DFT results

[GGA-PBEsol] lithium thioantimonite (space group No. 148): lattice parameter a = 7.034 Å, unit-cell edge length c = 19.14 Å
[GGA-PBEsol] cadmium metaarsenate (space group No. 162), +1.5% uniaxial strain parallel to [0001]: lattice parameter a = 4.869 Å, unit-cell edge length c = 4.962 Å, mass per unit volume = 5.840 g/cm^3, average nearest-neighbor distance = 1.904 Å, shortest center-to-vertex distance in the As coordination polyhedron = 1.851 Å, d_max from As to its first coordination shell = 1.851 Å; vs experiment: unstrained CdAs2O6 (P-31m): a = 4.827, c = 4.866 Å (293 K, diffraction)
[r²SCAN] Au2S (space group Pn-3m): lattice parameter a = 5.276 Å, mass per unit volume = 9.634 g/cm^3, average nearest-neighbor distance = 2.285 Å; vs experiment: a = 5.021 Å (diffraction), density = 11 g/cm³ (cubic, 298 K)
[GGA-PBEsol] zinc germanium nitride (space group No. 166), biaxially strained by +1.2% in the (0001) plane: lattice parameter a = 2.990 Å, unit-cell edge length c = 14.97 Å, mass per unit volume = 7.135 g/cm^3, average nearest-neighbor distance = 2.090 Å, shortest center-to-vertex distance in the Ge coordination polyhedron = 2.046 Å, d_max from Ge to its first coordination shell = 2.046 Å
[r²SCAN] PtRu (space group No. 187): lattice parameter a = 2.759 Å, unit-cell edge length c = 4.391 Å, mass per unit volume = 16.98 g/cm^3, average nearest-neighbor distance = 2.712 Å, shortest interatomic distance = 2.712 Å
[GGA-PBEsol] AlRu2W (space group No. 225): lattice parameter a = 6.069 Å, mass per unit volume = 12.27 g/cm^3, average nearest-neighbor distance = 2.628 Å
[r²SCAN] mercury(II) fluoride (space group No. 225), under 6 GPa: lattice parameter a = 5.471 Å, mass per unit volume = 9.678 g/cm^3, average nearest-neighbor distance = 2.369 Å, shortest center-to-vertex distance in the Hg coordination polyhedron = 2.369 Å, d_max from Hg to its first coordination shell = 2.369 Å, ΔV/V0 = -4.877 %; vs experiment: HgF2 (fluorite type, Fm-3m) at ambient pressure: a = 5.54 Å
[GGA-PBEsol] Sn2GeSiO8 (space group Cmm2): lattice parameter a = 6.406 Å, lattice constant b = 6.422 Å, unit-cell edge length c = 6.018 Å, mass per unit volume = 6.253 g/cm^3, average nearest-neighbor distance = 1.873 Å
[GGA-PBEsol] tetragonal PTO, biaxially strained by -1.6% in the (001) plane: lattice parameter a = 3.799 Å, unit-cell edge length c = 4.500 Å, mass per unit volume = 7.747 g/cm^3, average nearest-neighbor distance = 1.978 Å, shortest center-to-vertex distance in the Ti coordination polyhedron = 1.751 Å, d_max from Ti to its first coordination shell = 1.957 Å; vs experiment: unstrained PbTiO3 (P4mm): density = 7.9 g/cm³ (single crystal); unstrained PbTiO3 (tetragonal perovskite, P4mm): a = 3.904, c = 4.15 Å (298 K)
[r²SCAN] Sn2GeSi (space group P-4m2), +3.6% biaxial strain in the (001) plane: lattice parameter a = 4.448 Å, unit-cell edge length c = 5.878 Å, mass per unit volume = 4.827 g/cm^3, average nearest-neighbor distance = 2.659 Å, shortest center-to-vertex distance in the Si coordination polyhedron = 2.652 Å, d_max from Si to its first coordination shell = 2.652 Å
[GGA-PBEsol] Si2CGe (space group R3m): lattice parameter a = 3.393 Å, unit-cell edge length c = 35.72 Å
[GGA-PBE] tetralithium orthosilicate (space group No. 2), nitrogen substitutional on oxygen (site 2 of 4), substitution level 1/16: lattice parameter a = 5.053 Å, lattice constant b = 5.083 Å, unit-cell edge length c = 7.616 Å, mean nearest-neighbor distance dNN of the dopant site = 1.739 Å, ΔV_atom/V_atom = 1.119 %